Simulation summary

With r2SCAN, we obtain for a Ni_Pd center (next to 4 Ag and 8 Pd) in tetragonal Pd6AuAg (No. 123) (1/24 substitution) a density of states within about 0.4 eV of the Fermi level of 0.985 states/eV per atom, a spin polarisation near the Fermi level of -17.28 % and a largest spin moment on one atom of 1.146 μB.

With r2SCAN, we obtain for orthorhombic LaRu2GaC (No. 63) a shear modulus of 54.7 GPa, a Young's modulus of 146 GPa, a Poisson ratio of 0.34, a density of 8.39 g/cm³, a hydrostatic bulk modulus of 149 GPa and a universal anisotropy index of 0.45.

With r2SCAN+D3(BJ)-ATM, we obtain for orthorhombic Ba2Sc2Ag2Te5Se (No. 38) a hole mass (harmonic mean over directions) of 0.334 m_e and an energy of mixing from BaScAgSe3 and BaScAgTe3 in the Cmcm structure of -0.818 meV/atom.

Calculations on ZrMnGa2 (P4/mmm) with r2SCAN yield a states at the Fermi level of 0.40 per eV per atom.

With r2SCAN, we obtain for LaMn7O12 (Im-3) a site moments (O) of 0.03 μB.

Calculations on triclinic C10H9IO2S (No. 2) with r2SCAN+rVV10 yield an energy above hull of 242 meV/atom, a cohesive energy of 4.82 eV/atom, a density of 2.07 g/cm³ and a formation energy with spin-orbit coupling of -0.112 eV/atom.

Measurements on unstrained Ba2V3O9 (P21) find a volume of 14.70 Å³/atom (diffraction). Calculations on monoclinic Ba2V3O9 (No. 4) ((001) biaxial strain, ε = +1%) with HSE06 yield a volume of 15.3 Å³ per atom.

Calculations on LiNbO3-type ZnSnO3 (R3c) with a search for surface states (r2SCAN) yield a calculated reach of empty surface states into the gap of 0.02 eV, a calculated reach of filled surface states into the gap of 0.57 eV and a calculated part of the gap that surface states fill of 0.59 eV.

Calculations on Sc4Pd2AuZn (R-3m) with r2SCAN yield a mean Bader charge (Sc) of 1.58 e, a mean Bader charge (Pd) of -1.72 e, a mean Bader charge (Au) of -1.85 e and a mean Bader charge (Zn) of -1.05 e.

With r2SCAN, we obtain for monoclinic La6Co3Ag (No. 11) a nearest neighbours (La–Co) of 2.61 Å and a nearest neighbours (La–Ag) of 3.25 Å.

Calculations on trigonal AlGeSe3 (No. 162) with r2SCAN+D4 yield a lowest optical vibration at Γ of 86 cm⁻¹, a highest vibration at Γ, with the longitudinal shift of 355 cm⁻¹ and a static permittivity across the layers of 5.18.

With LDA, we obtain for Rb3ScCl6 (R-3) a highest zone-centre vibration of the computed cell of 307.5 cm⁻¹.